DFT results

B2 AlIr (Pm-3m), under 2.5 GPa
functional: PBEsol
remark: doubtful
density of states within about 0.2 eV of the Fermi level: 0.258 states/eV per atom

rock-salt NaBr (Fm-3m)
functional: PBEsol
volume: 26 Å³/atom
measured: volume = 26.65 Å³/atom (305 K, diffraction)

orthorhombic GeK2Na2PbZn2 (Pmmn)
functional: r²SCAN+rVV10
formation energy: -0.2 eV/atom

cubic Li (lithium) (Fm-3m)
functional: r²SCAN
density of states within about 0.4 eV of the Fermi level: 0.476 states/eV per atom

rutile germanium dioxide (P4_2/mnm), under 4 GPa
functional: PBE
volume: 10 Å³/atom
measured: GeO2 (P42/mnm) at ambient pressure: volume = 9.23 Å³/atom (diffraction)

Na7Lu8AuS16 (C2)
functional: r²SCAN
density: 5.36 g/cm³
energy above competing phases: 25 meV/atom
cohesive energy: 4.91 eV/atom

HfNbC2 (P4/mmm), 1 + 1 superlattice
functional: WC
remark: doubtful
density of states within about 0.4 eV of the Fermi level: 0.292 states/eV per atom

rhombohedral C2HfTa (R-3m)
functional: r²SCAN
density: 13.58 g/cm³
cohesive energy: 8.32 eV/atom
states at Fermi level: 0.27 per eV per atom
measured: Ta0.5Hf0.5C (alloy, rock salt, Fm-3m): density = 13.6 g/cm³ (X-ray diffraction)

monoclinic SSe2Zr (P2_1/m)
functional: r²SCAN
density: 4.94 g/cm³
energy above competing phases: -13 meV/atom
cohesive energy: 4.74 eV/atom

orthorhombic IO4PbRe (Pmn2_1)
functional: r²SCAN+rVV10
magnetic moment: 0.0 μB/atom

tetragonal Ga3Zr (I4/mmm)
functional: r²SCAN
magnetic moment: 0.0 μB/atom

NbW (Cmmm)
functional: BLYP
density of states within about 0.2 eV of the Fermi level: 0.651 states/eV per atom
mean Fermi velocity: 7.337 10⁵ m/s